DFT results

LaSc3O6 in Pc by r²SCAN => density 4.99 g/cm³, energy above competing phases 65 meV/atom, cohesive energy 7.09 eV/atom
gamma-Nb4N3 in I4/mmm by r²SCAN => density 8.25 g/cm³, energy above competing phases 80 meV/atom, cohesive energy 6.85 eV/atom, states at Fermi level 0.36 per eV per atom; vs measured: NbN0.75 (alloy, tetragonal, I4/mmm): density 8.32 g/cm³ (300 K, 42.9 at.% N)
CdAlAsSe in Pmn21 by r²SCAN => density 4.79 g/cm³, energy above competing phases 0 meV/atom, cohesive energy 3.21 eV/atom
L12 MgAg3 by r²SCAN => density 8.28 g/cm³, energy above competing phases 6 meV/atom, cohesive energy 2.70 eV/atom, states at Fermi level 0.28 per eV per atom
Pb2GeTeSe2 in P3m1 by r2SCAN+rVV10 => density 7.53 g/cm³, energy above competing phases 40 meV/atom, cohesive energy 3.46 eV/atom
scheelite-type lead molybdenum oxide by r²SCAN => density 6.79 g/cm³, energy above competing phases -87 meV/atom, cohesive energy 5.28 eV/atom; vs measured: density 6.7 g/cm³ (wulfenite)
Ca2Rh3Zn in R-3m by r²SCAN => density 7.13 g/cm³, energy above competing phases -23 meV/atom, cohesive energy 4.16 eV/atom, states at Fermi level 0.55 per eV per atom
SrCaS2 in P4/mmm by r²SCAN => density 3.13 g/cm³, energy above competing phases 32 meV/atom, cohesive energy 4.88 eV/atom
wurtzite InSb in P63mc by r²SCAN => density 5.575 g/cm³, mean distance to the nearest neighbour 2.836 Å, lattice constant a 4.623 Å, lattice constant c 7.613 Å, mean distance from the In site to its 4 nearest neighbours 2.839 Å; vs measured: InSb (F-43m): density 5.775 g/cm³ (298 K); InSb (P63mc): a = 4.571, c = 7.522 Å (nanostructure, X-ray diffraction)
BaSc2Sn3 in P-3m1 by r²SCAN => density 5.37 g/cm³, energy above competing phases 140 meV/atom, cohesive energy 3.92 eV/atom, states at Fermi level 0.37 per eV per atom
Y2Mo3N6 in Pbcn by r²SCAN => density 7.06 g/cm³, cohesive energy 6.12 eV/atom
(SnO2)0.675(Ga2O3)0.325 glass by r2SCAN+rVV10 (remark: a learned potential made the glass) => density 6.072 g/cm³, Young's modulus 123.750 GPa, mean coordination of the cations 5.300, mean bond length 1.993 Å, formation energy -1.848 eV/atom
(HfO2)0.864(Y2O3)0.102(La2O3)0.034 glass by r2SCAN+rVV10 (remark: a learned potential made the glass) => density 8.70 g/cm³
iron platinum in Amm2 by r²SCAN => density 14.87 g/cm³, mean distance to the nearest neighbour 2.586 Å, lattice constant a 4.368 Å, lattice constant b 7.969 Å, lattice constant c 4.832 Å, mean distance from the Fe site to its 12 nearest neighbours 2.707 Å; vs measured: FePt (P4/mmm): density 15.5 g/cm³ (equiatomic permanent-magnet alloy)
La4PdGe3 in Pmm2 by r²SCAN => density 6.76 g/cm³
La6Cu2ZnAg3 in I4mm by PBEsol => density 7.447 g/cm³, mean distance to the nearest neighbour 3.163 Å, lattice constant a 5.195 Å, lattice constant c 22.30 Å, mean distance from the La site to its first shell of neighbours 3.351 Å